Simulation summary

| Formula | Symmetry | Case | Method | Remark | Result | measured |
|---|---|---|---|---|---|---|
| monoclinic ordered Si₀.₅Ge₀.₂₅Sn₀.₂₅ (100) surface | P2/m, monoclinic | slab thickness 6.7 Å, H-passivated | r2SCAN | - | distance between the slab's top and bottom atomic planes, not counting H 4.243 Å; minimum interatomic distance excluding H atoms 2.351 Å | - |
| I4/mcm Ta2B(101) on I41/amd ScVO4(101) | - | - | r2SCAN+rVV10 | this method failed a lab check: work of separation | work of separation per unit area 2.46 J m-2 | - |
| monoclinic CuBSeS | Cc, monoclinic | point defect V_Se | r2SCAN with HSE06 band edges | - | no. of unpaired electrons for defect charge +2 0.00; no. of unpaired electrons for defect charge 0 0.00; no. of unpaired electrons for defect charge -1 1; no. of unpaired electrons for defect charge -2 0.00 | - |
| triclinic C₁₀H₉CuN₃O₆PV | P-1, triclinic | - | r2SCAN+rVV10 | - | elastic tensor component C45 2.7 GPa; elastic tensor component C46 1.9 GPa; elastic tensor component C56 1.0 GPa | - |
| tetragonal La₂Ir₄GaSb₃ (lanthanum iridium gallium antimonide) | P-4m2, tetragonal | - | r2SCAN | - | density of states at the Fermi level 0.54 per eV per atom | - |
| hexagonal SrNiO3 | P63/mmc | -3% uniaxial strain along [1-100] | HSE06 | - | cell parameter a 5.279 Å; lattice constant c 4.746 Å; mass density 5.524 g/cc; avg. NN distance rNN 2.000 Å; distance from strontium to the closest atom in its first coordination shell 2.625 Å; first-shell Sr bond distance (max.) 2.917 Å | unstrained SrNiO3 (P63/mmc): a = 5.355, c = 4.86 Å |
| monoclinic Mg₃MnO₈B₂ | C2/m, monoclinic | - | r2SCAN+U | without LO-TO splitting | maximum zone-center phonon frequency (no LO-TO splitting) 1449 1/cm | - |
| PbCdTeO6 | P-31c | - | r2SCAN | - | E above hull 20 meV per atom; atomization energy per atom 3.69 eV/atom; mass density 7.48 g/cc; ΔHf (incl. SOC) -1.075 eV/atom | - |
| Ba2CuUS5 | Cmc21 | - | r2SCAN+rVV10 | - | EFG Vzz (Cu) -4.69 ×10²¹ V/m²; electric field gradient asymmetry η at the copper nucleus 0.86; magnitude of e²qQ/h at the Cu site 24.9 MHz; highest Cu NQR frequency 13.9 MHz | - |
| monoclinic La₈Ir₄Ag intermetallic | C2/m, monoclinic | - | r2SCAN | - | lanthanum 5d density of states at the Fermi energy per eV per lanthanum atom 0.82; lanthanum 4f density of states at the Fermi energy per eV per lanthanum atom 0.069; iridium 5d density of states at the Fermi energy per eV per iridium atom 0.12; silver 4d density of states at the Fermi energy per eV per silver atom 0.026 | - |
| Ba2Ta15O32 | R-3 | at 600 K | r2SCAN | metallic, and in good metals electrons carry most of the heat; the lattice part leaves out scattering by electrons, so may be too high | a-axis κph within one 100 nm crystallite 1.4 W m-1 K-1; lattice thermal conductivity along the b axis within a single 100 nm grain 1.4 W m-1 K-1; intragrain lattice thermal conductivity along c for a grain size of 100 nm 1.1 W m-1 K-1 | - |
| 1T-HfS₂ | - | point defect Dy_Hf | HSE06 | 4f levels left out | acceptor ionization energy (0/1-) 0.03 eV; E_CBM - E(0/1-) 1.85 eV | - |
| Cs2Hg2F7 | P-1 | - | HSE06 | - | calculated minimum direct band gap 0.79 eV; calculated electronic band gap Eg with SOC included 0.71 eV | - |
| tetragonal La₂Au₄Ga₃Bi intermetallic | P-4m2, tetragonal | - | r2SCAN | - | unscreened Drude plasma frequency ħω_p 4.38 eV; smallest principal Drude plasma energy ħω_p 3.49 eV; lowest plasmon frequency 12.03 eV; localised surface plasmon Q factor (−ε1/ε2) for 633 nm light 0.20; solar absorptivity of the opaque material 38 %; visible light transmittance of a 10 nm film 26 % | - |
| monoclinic Cr₃Al₃Li₄Sb₂O₁₆ (010) surface | Cm, monoclinic | - | r2SCAN+U | - | specific surface energy 1.7 J m-2 | - |
| ZnO/Mg0.25Zn0.75O on ZnO(0001) | - | - | HSE06 + spin-orbit coupling | this method failed a lab check: barrier for holes | VBO (ZnO relative to Mg₀.₂₅Zn₀.₇₅O) 0.230 eV | - |